Simulation summary

## TaRu4Ga3 (I4/mmm)
DFT-r2SCAN results
interband imaginary permittivity ε″ at 3 eV: 22
interband imaginary permittivity ε″ at 5 eV: 12

## BaPt2In2 (I4/mmm)
DFT-r2SCAN results
⟨q_Bader⟩(Ba): 1.36 e
⟨q_Bader⟩(Pt): -1.08 e
⟨q_Bader⟩(In): 0.39 e

## monoclinic Mg₄RhGa (#15)
DFT-r2SCAN results
Rh 4d contribution to N(EF) in states per eV per Rh atom: 0.48
Ga 4s contribution to N(EF) in states per eV per Ga atom: 0.048
Ga 4p contribution to N(EF) in states per eV per Ga atom: 0.73

## Ag2SnTeS2 (Imm2)
r2SCAN+rVV10 results
calculated Eg (direct): 0.34 eV

## triclinic C₁₄H₂₀N₂O₃S (#2)
r2SCAN+rVV10 results
electron effective mass for density of states calculations: 14 mₑ
conduction band effective density of states Nc at room temperature: 1.3e+21 cm⁻³
energy difference between the first and second conduction bands: 0.00 eV
effective mass of a hole (m*h): 29 mₑ
mdh*: 12 mₑ
Nv at room temperature: 1.1e+21 cm⁻³

## hexagonal Sc₂Fe₃Ru(0001) slab (#194)
r2SCAN+rVV10 results
E_vac − EF: 3.54 eV

## MgCoSi2 (Cmcm)
DFT-r2SCAN results
heat of formation: -0.29 eV atom⁻¹

## orthorhombic I (iodine) (#71)
r2SCAN+rVV10 results
V/N: 40.2 Å^3/atom
experiment: I (Cmce): volume = 42.63 Å³/atom (diffraction)

## orthorhombic ScZnInSn (#47)
DFT-r2SCAN results
unscreened free-electron (Drude) plasma energy: 6.23 eV
smallest principal Drude plasma energy ħω_p: 6.17 eV
lowest plasmon energy: 13.17 eV
plasmonic figure of merit −ε′/ε″ at 633 nm: 0.52
solar-weighted absorptance of an optically thick sample: 32 %
T_vis of a 10 nm film: 18 %

## Y₂ScRh₃, slab cut parallel to the (010) plane, about 14 Å thick ({110} on the underlying cubic axes)
BEEF-vdW results
remark: doubtful
DOS near EF (about ±0.2 eV): 0.611 states/eV per atom

## orthorhombic V₃O₅F (#31)
r2SCAN+U results
⟨q_Bader⟩(V): 2.16 e
⟨q_Bader⟩(O): -1.14 e
⟨q_Bader⟩(F): -0.77 e

## rhombohedral Na₂ScGaI₆ (#146)
r2SCAN+rVV10 results
main component Vzz of the EFG tensor at Sc: -0.025 ×10²¹ V/m²
(Vxx − Vyy)/Vzz at the Sc site: 0.00
Sc NQCC (absolute value): 0.134 MHz
highest NQR transition frequency for Sc: 0.029 MHz
main component Vzz of the EFG tensor at Ga: 0.021 ×10²¹ V/m²
(Vxx − Vyy)/Vzz at the Ga site: 0.00

## Ru3IrNiAl5 (P4mm)
SevenNet-l3i5 (machine-learned potential) results
remark: without LO-TO splitting
ω_max(Γ): 365 cm⁻¹

## monoclinic GaAl₂N₃ (#9), N antisite on the Al site, site 4a at 0.5 0.08 0.5
DFT-HSE06 results
remark: further charges may be stable
E(+2/+1) - E_VBM: 1.28 eV
E_CBM - E(+2/+1): 3.28 eV
E(+1/0) - E_VBM: 2.52 eV
E_CBM - E(+1/0): 2.05 eV
E(0/−1) - E_VBM: 2.55 eV
E_CBM - E(0/−1): 2.01 eV

## hexagonal Ru₇B₃ (#186), at 300 K
DFT-r2SCAN results
frequency at which the normalised accumulated lattice thermal conductivity reaches 50%: 75 cm⁻¹
frequency at which the normalised accumulated lattice thermal conductivity reaches 90%: 167 cm⁻¹

## triclinic C₂₁H₁₇ClFN₃O₂ (#1)
r2SCAN+rVV10 results
main component Vzz of the EFG tensor at Cl: 34.9 ×10²¹ V/m²
(Vxx − Vyy)/Vzz at the Cl site: 0.14
Cl NQCC (absolute value): 68.9 MHz
highest NQR transition frequency for Cl: 34.6 MHz
main component Vzz of the EFG tensor at F: 27.3 ×10²¹ V/m²
(Vxx − Vyy)/Vzz at the F site: 0.20

## trigonal ZrTiCSb (#164)
DFT-r2SCAN results
real part of the relative permittivity at 633 nm: -1.6
imaginary permittivity ε″ at 633 nm: 17

## tetragonal Ni₆IrPt (#123)
DFT-r2SCAN results
⟨q_Bader⟩(Ni): 0.21 e
⟨q_Bader⟩(Ir): -0.55 e
⟨q_Bader⟩(Pt): -0.70 e

## Ba4GaO (Pmn21)
DFT-r2SCAN results
Ba 5d contribution to N(EF) in states per eV per Ba atom: 0.45
Ga 4s contribution to N(EF) in states per eV per Ga atom: 0.020
Ga 4p contribution to N(EF) in states per eV per Ga atom: 1.08
O 2p contribution to N(EF) in states per eV per O atom: 0.027

## glassy Ge₃₉Se₂₉Te₃₂
r2SCAN+rVV10 results
remark: a learned potential made the glass
density d: 4.92 g/cm3

## trigonal SbTe₂ (#147), no spin
r2SCAN+rVV10 results
V/N: 33.9 Å^3/atom

## ScMnCoGe2 (I-4m2)
DFT-r2SCAN results
⟨q_Bader⟩(Sc): 1.58 e
⟨q_Bader⟩(Mn): 0.47 e
⟨q_Bader⟩(Co): -0.25 e
⟨q_Bader⟩(Ge): -0.90 e

## triclinic NiRh₆Ir₂ (#2)
DFT-r2SCAN results
main component Vzz of the EFG tensor at Ni: 0.30 ×10²¹ V/m²
(Vxx − Vyy)/Vzz at the Ni site: 0.96
Ni NQCC (absolute value): 1.16 MHz
highest NQR transition frequency for Ni: 0.662 MHz

## BaBi2Ta2O9 (Cmc21)
DFT-r2SCAN results
V/N: 14.3 Å^3/atom
experiment: BaBi2Ta2O9 (I4/mmm): volume = 14.09 Å³/atom (diffraction)